First-principles data

crystal, space group, case, functional, remark, result, measured
tetragonal Ta₂WAl, "P4/mmm, tetragonal", -, HSE06, -, calculated bandgap energy 0.00 eV, -
SrAu5Zn, I-4m2, -, r2SCAN, -, heat of formation -0.45 eV per atom, -
tetragonal Zr₂VSi₂, "P4/mbm, tetragonal", in the Nb₂VSi₂ lattice, r2SCAN, -, ⟨dNN⟩ 2.459 Å; avg. NN distance at the Zr site (6 neighbors) 2.622 Å, -
ZrSiO4, I41/amd, "Al on Zr's site, in the growth that favours it most", r2SCAN with HSE06 band edges, -, formation energy (EF = Eg/2) 1.69 eV, -
wurtzite AlAs, P63mc, -, PBEsol, -, energy relative to zinc blende 4.92 meV atom⁻¹, -
monoclinic Ba₂RuO₂Se₂, "C2/m, monoclinic", -, r2SCAN, -, heat of formation -1.90 eV per atom, -
kesterite-type Ag₂ZnGeSe₄, -, "Ge-site vacancy (VGe), growth conditions most conducive to defect formation", r2SCAN with HSE06 band edges, further charges may be stable, formation energy at the VBM for charge state +2 1.31 eV; formation energy at the VBM for charge state +1 1.69 eV; formation energy at the VBM for charge state 0 2.19 eV; formation energy at the VBM for charge state -1 3.23 eV; formation energy at the VBM for charge state -2 4.30 eV; formation energy at the VBM for charge state -3 5.65 eV, -
"F-43m GaSb(111)A on P63/mmc SrCuAs(0001), fit 2", -, -, r2SCAN+rVV10, -, work per unit area to separate the interface into two free surfaces 1.25 J m⁻²; smallest cross-interface atomic separation 2.62 Å; interfacial dipole energy 2.31 eV, -
C7H9ClN4O, P-1, -, r2SCAN+rVV10, -, electric field gradient Vzz at O -12.5 ×10²¹ V/m²; oxygen electric field gradient (EFG) asymmetry parameter 0.76; O NQCC (absolute value) 7.75 MHz; highest NQR transition frequency for O 2.13 MHz; electric field gradient Vzz at Cl 3.09 ×10²¹ V/m²; chlorine electric field gradient (EFG) asymmetry parameter 0.52, -
β-pyrochlore RbOs₂O₆(2 1 0) slab, -, "RbO₂ termination above O and Os₂O₂ and, on the other side, O termination above Os₂O₂", r2SCAN, -, surface energy averaged over both terminations 0.79 J m⁻²; mean surface stress (fxx + fyy)/2 (tension positive) -0.3 N/m, -
ferberite (FeWO4), P2/c, -, LAK, in its own antiferromagnetic order, magnetization M 0.00 μB/atom, -
trigonal CrZrSbO₆, "P3̄1c, trigonal", -, r2SCAN+U, -, magnetization M 0.00 μB/atom, -
orthorhombic Ca₂HfO₄, "Pbam, orthorhombic", -, r2SCAN, -, E_hull 3 meV atom⁻¹; cohesive energy of the solid 6.65 eV per atom; crystal density 5.84 g cm⁻³; heat of formation with spin-orbit effects included -3.525 eV per atom, -
tetragonal Y₃Cu₂B₂N₃, "I4/mmm, tetragonal", -, r2SCAN, -, shear modulus 107 GPa; Young's modulus 266 GPa; lateral contraction ratio ν 0.24; crystal density 6.14 g cm⁻³; K 171 GPa; elastic anisotropy (universal index) 0.30, -
rhombohedral NiSn(BO₃)₂, "R3̄, rhombohedral", at 300 kelvin, r2SCAN+U, -, 3rd-order/2nd-order force ratio in percent for thermal displacements with classical statistics 12; percentage contribution of four-phonon processes to the scattering of heat-carrying phonons 3; percent of lattice heat conduction due to interband phonon tunneling 1, -
hexagonal BaBi, "P6̄m2, hexagonal", -, SG4, -, lowest ω_opt(Γ) (< 0 if imaginary) 55.78 cm^-1, -
orthorhombic Fe₂Ni₄N, "Cmmm, orthorhombic", "double counting: fixed, bands: r2scan, kelvin: 600", r2SCAN+DMFT at 600 K with a fixed double counting, -, "magnetic-ion character at the poorer band edge in DMFT, set to 0 if gapless or if a wide band determines the gap 0.00 %; average long-lived magnetic moment of the Fe atoms from DMFT 2.54 Bohr magnetons", -
tetragonal Ta₃Ti₄, "I4/mmm, tetragonal", -, r2SCAN, doubtful: it relaxed to a cell whose proportions differ from the given one's by over 8%, bulk elastic modulus 141 GPa, -
orthorhombic TiWB, "Cmcm, orthorhombic", -, r2SCAN, -, B–B nearest-neighbor distance 1.82 Å; nearest-neighbour bond length d(Ti–B) 2.37 Å; nearest-neighbour bond length d(W–B) 2.47 Å, -
orthorhombic RbBBr₃, "Pnnm, orthorhombic", -, r2SCAN+rVV10, -, average electron effective mass 0.56 m_0, -
MgRuCuZn, Pmmm, +1.2% biaxial strain in the (001) plane, vdW-DF2, -, volume 15.4 A^3/atom, -
Zr(101̄0)/LiCl(100) interface, -, -, r2SCAN+rVV10, -, smallest cross-interface atomic separation 2.82 Å; interfacial dipole energy 1.52 eV, -
trigonal PuAm₂O₆, "P3̄m1, trigonal", -, r2SCAN+U, -, saturation magnetization 1.39 T; spin polarisation at the Fermi level 100 %, -
rhombohedral LiSn₃Sb(PO₄)₆, "R3, rhombohedral", -, r2SCAN, -, E_hull 0.0 meV atom⁻¹; cohesive energy of the solid 5.12 eV per atom; crystal density 3.83 g cm⁻³; heat of formation with spin-orbit effects included -2.191 eV per atom, -
tetragonal Ba₂CuZn₃Ga₄, "P4̄m2, tetragonal", -, r2SCAN, -, ⟨q_Bader⟩(Ba) 1.22 e; ⟨q_Bader⟩(Cu) -0.35 e; ⟨q_Bader⟩(Zn) -0.27 e; ⟨q_Bader⟩(Ga) -0.32 e, -
polar orthorhombic hafnium(IV) oxide, -, "interstitial Mg (Mgᵢ) diffusion, 2+ charge state", r2SCAN, this method missed its lab check, migration barrier along [0 0 1] 2.31 eV, -
palladium, -, (111) in-plane biaxial strain of +1.5%, TPSS, -, in-plane ρ0 × λ (⊥ c) 4.696 10⁻¹⁶ Ω m²; c-axis resistivity–mean free path product 3.654 10⁻¹⁶ Ω m²; strain energy 5.835 meV atom⁻¹; direction-averaged in-plane stress σip (positive for tension) 4.070 GPa, -
tetragonal ZnInAlTe₄, "I4̄, tetragonal", -, r2SCAN and r2SCAN+rVV10, -, highest LO frequency of the IR-active modes 327 cm^-1, -
rhombohedral ScAuO₂, "R3̄m, rhombohedral", "(0001) biaxial strain, ε∥ = +3%, ε⊥ = 0", HSE06, -, calculated smallest valence-to-conduction band gap at the same k-point 3.205 eV, -
LaFe3Al9, C2/m, -, r2SCAN, -, elastic stiffness constant C46 -6.5 GPa, -
ScAs, P63/mmc, -, PBEsol, -, elastic Debye temperature θD 416.4 K, -
orthorhombic copper monoxide, "Pbcm, orthorhombic", -, r2SCAN+U, -, shear modulus 52 GPa; Young's modulus 136 GPa, "CuO (C2/c): shear modulus = 47 GPa (polycrystal, measured elastic data extrapolated to full density), Young's modulus = 125 GPa (polycrystal, measured elastic data extrapolated to full density)"